Computed values

Sb0.32Se0.68 glass was studied in r2SCAN+rVV10, where its mean bond length ⟨d⟩ equals 2.606 angstrom and its formation energy per atom equals -0.122 eV per atom. FeInF6 (R-3) was studied in PBEsol (remark: not the ground state), where its average electron effective mass equals 3.74 mₑ. Within r2SCAN with HSE06 band edges, Si on the Al site in chalcopyrite Ga0.5Al0.5N is found to have a (1+/0) thermodynamic transition level above the valence band edge of 4.18 eV and a (1+/0) thermodynamic transition level below the conduction band edge of 0.05 eV. AlB3P2As2 (P3m1) ((0001) biaxial strain, ε∥ = +2%, ε⊥ = 0) was studied in r2SCAN, where its theoretical band gap equals 0.00 eV. Within r2SCAN+rVV10, AgCu2PS4(010) grown on SrTiO3(100) is found to have an ideal work of separation of 0.54 J m⁻², a minimum atom–atom distance between film and substrate of 1.79 angstrom and an interface dipole of 1.47 eV. Within r2SCAN, GeSi2N4 (R-3) is found to have a volume of 11.0 Å3/atom. UPtAl (P-62m) was studied in r2SCAN, where its magnitude of the spin contribution to the uranium magnetic moment in the presence of SOC equals 1.99 μB. Within HSE06 + SOC, holes in CsI (Fm-3m) is found to have a S (900 K, doping 1e+18 cm⁻³) of 811 uV/K, a S (900 K, doping 1e+19 cm⁻³) of 612 uV/K, a S (900 K, doping 1e+20 cm⁻³) of 414 uV/K and a S (900 K, doping 1e+21 cm⁻³) of 218 uV/K. Within r2SCAN, CuSbO3F (P-1) (at 300 K) is found to have a median free path of the heat carriers of 47 nm, a median vg of heat-carrying phonons of 3.0 km s⁻¹ and a median relaxation time of heat-carrying phonons of 13 ps. InGaN2 (R-3m) (+1.6% biaxial strain in the (10-10) plane) was studied in N12, where its theoretical direct band gap equals 0.736 eV. When In0.5Ga0.5N (alloy, wurtzite, P63mc) is measured, the band gap is 1.75 eV (film, 295 K, optical absorption). Mg4Pt5Cu (P4/mmm) was studied in r2SCAN, where its volume-specific absorption cross-section σ_abs/V of a small sphere in H₂O (400–700 nm) equals 18 μm²/μm³ and its volume-specific absorption cross-section σ_abs/V of a small sphere in H₂O (700–1350 nm) equals 5.1 μm²/μm³. Within r2SCAN, BaAg3 (Pnma) is found to have an unscreened plasma energy of the conduction electrons of 3.54 eV, a minimum unscreened ħω_p over polarizations of 3.22 eV, a lowest volume plasmon energy Ep of 7.73 eV, a Q_LSP (−ε′/ε″) at 633 nm of 0.49, an opaque-surface solar absorptance α_sol of 39 % and a T_vis of a 10 nm film of 36 %.